r²SCAN predicts that orthorhombic CuTaGe (Pnma) has a unscreened plasma energy of free electrons of 2.05 eV, a least unscreened plasma energy over polarisations of 1.95 eV, a lowest plasmon of 19.31 eV, a sunlight absorbed by an opaque piece of 46 %, a daylight through a 10 nm film of 23 % and a width of hyperbolic range of 0.00 eV.
r²SCAN predicts that monoclinic Al3AgCa3 (C2/m) has a unscreened plasma energy of free electrons of 3.16 eV, a least unscreened plasma energy over polarisations of 2.47 eV, a lowest plasmon of 11.50 eV, a plasmonic quality −ε1/ε2 at 633 nm of 0.57, a sunlight absorbed by an opaque piece of 37 % and a daylight through a 10 nm film of 35 %.
r²SCAN predicts that hexagonal zirconium nitride (P6_3/mmc) has a unscreened plasma energy of free electrons of 5.12 eV, a least unscreened plasma energy over polarisations of 3.49 eV, a lowest plasmon of 14.11 eV, an interband onset of 2.02 eV, a sunlight absorbed by an opaque piece of 53 % and a daylight through a 10 nm film of 57 %. In experiments on ZrN (Fm-3m), the plasma energy is 8.08 eV (film, Drude-Lorentz fit to a published dielectric function).
r²SCAN predicts that Sc2Pt2CuZn (Ibam) has a unscreened plasma energy of free electrons of 4.28 eV, a least unscreened plasma energy over polarisations of 3.62 eV, a lowest plasmon of 12.03 eV, a plasmonic quality −ε1/ε2 at 633 nm of 0.13, a sunlight absorbed by an opaque piece of 39 % and a daylight through a 10 nm film of 24 %.
r²SCAN predicts that Co3PtAl4 (P4/mmm) has a unscreened plasma energy of free electrons of 4.93 eV, a least unscreened plasma energy over polarisations of 3.97 eV, a lowest plasmon of 20.22 eV, a plasmonic quality −ε1/ε2 at 633 nm of 0.01, a sunlight absorbed by an opaque piece of 47 % and a daylight through a 10 nm film of 34 %.
r²SCAN gives orthorhombic Zn3PdCa (Cmcm) a unscreened plasma energy of free electrons of 4.54 eV, a least unscreened plasma energy over polarisations of 3.94 eV, a lowest plasmon of 11.02 eV, a plasmonic quality −ε1/ε2 at 633 nm of 1.5, a sunlight absorbed by an opaque piece of 23 % and a daylight through a 10 nm film of 35 %.
r²SCAN gives hexagonal OsHfGe (P-62m) a unscreened plasma energy of free electrons of 4.14 eV, a least unscreened plasma energy over polarisations of 2.33 eV, a lowest plasmon of 21.76 eV, a sunlight absorbed by an opaque piece of 48 %, a daylight through a 10 nm film of 25 % and a width of hyperbolic range of 0.23 eV.
r²SCAN predicts that tetragonal Pb2YLi (P4/mmm) has a unscreened plasma energy of free electrons of 5.34 eV, a least unscreened plasma energy over polarisations of 4.57 eV, a lowest plasmon of 12.73 eV, a plasmonic quality −ε1/ε2 at 633 nm of 0.72, a sunlight absorbed by an opaque piece of 33 % and a daylight through a 10 nm film of 33 %.